Task: estimate the HSE06 hybrid DFT result for LaY3O6 (Cm, monoclinic).
Answer: volume 14.2 Å³ per atom

Task: estimate the GGA-PBEsol result for Mo2Pd10CuAg3 (Amm2, orthorhombic) (remark: doubtful: it relaxed to a cell whose proportions differ from the given one's by over 8%).
Answer: volume 14.8 Å³ per atom

Task: estimate the r2SCAN meta-GGA result for NiAs-type CoS (P63/mmc).
Answer: volume 13.1 Å³ per atom
As measured, CoS (P63/mmc) has a volume of 12.66 Å³/atom (diffraction).

Task: estimate the AM05 result for LaCu2Ga (R-3m, rhombohedral).
Answer: volume 18.9 Å³ per atom

Task: estimate the r2SCAN meta-GGA result for RhAuSn2 (P-3m1, trigonal).
Answer: volume 20.6 Å³ per atom

Task: estimate the r2SCAN+rVV10 result for Bi2IrSe5 (P-1, triclinic).
Answer: volume 27.3 Å³ per atom

Task: estimate the HSE06 hybrid DFT result for BaMg2S3 (Immm, orthorhombic).
Answer: volume 23.0 Å³ per atom

Q: What does r2SCAN+rVV10 give for Tl5Cu4Sc10S20 (P-1, triclinic)?
A: The volume is 20.7 Å³ per atom.

Q: What does LAK give for Zr4GeC2P (P-6m2, hexagonal)?
A: The volume is 16.6 Å³ per atom.

Task: estimate the r2SCAN meta-GGA result for CaCu2S2 (P-3m1, trigonal).
Answer: volume 17.1 Å³ per atom

Q: What does r2SCAN meta-GGA give for Ca5PuS6 (C2/m)?
A: The volume is 23.2 Å³ per atom.

Q: What does rev-vdW-DF2 give for O (Pnnm)?
A: The volume is 12.4 Å³ per atom.

Q: What does r2SCAN meta-GGA give for AcScO3 (Imma, orthorhombic)?
A: The volume is 13.9 Å³ per atom.

Task: estimate the r2SCAN meta-GGA result for MoGa2B (P-1, triclinic).
Answer: volume 13.7 Å³ per atom

Q: What does r2SCAN+U give for Fe5In3O12 (P6_3/mmc, hexagonal)?
A: The volume is 11.5 Å³ per atom.

Task: estimate the HSE06 hybrid DFT result for Mo2TaV3C4 (P-3m1).
Answer: volume 11.2 Å³ per atom

Task: estimate the r2SCAN meta-GGA result for WSiO4 (I4_1md, tetragonal).
Answer: volume 9.5 Å³ per atom

Task: estimate the r2SCAN meta-GGA result for ZrNb3C4 (Pm-3m, cubic).
Answer: volume 11.7 Å³ per atom

Task: estimate the PET-OMAD-S (machine-learned potential) result for ZnTe.
Answer: volume 28.0 Å³ per atom
As measured, ZnTe (F-43m) has a volume of 28.22 Å³/atom (diffraction).

Task: estimate the HSE06 hybrid DFT result for Au2Ag6P (Immm).
Answer: volume 17.4 Å³ per atom

Task: estimate the GGA-PBEsol result for Cd2BeSiO4 (I-42m, tetragonal).
Answer: volume 11.8 Å³ per atom

Task: estimate the r2SCAN meta-GGA result for Ba3CaAu (Pm-3m, cubic).
Answer: volume 53.9 Å³ per atom

Task: estimate the r2SCAN+rVV10 result for K2AgIrBr6 (R-3, rhombohedral).
Answer: volume 27.9 Å³ per atom

Task: estimate the PET-OMAD-S (machine-learned potential) result for In3C2 (R-3m, rhombohedral).
Answer: volume 16.0 Å³ per atom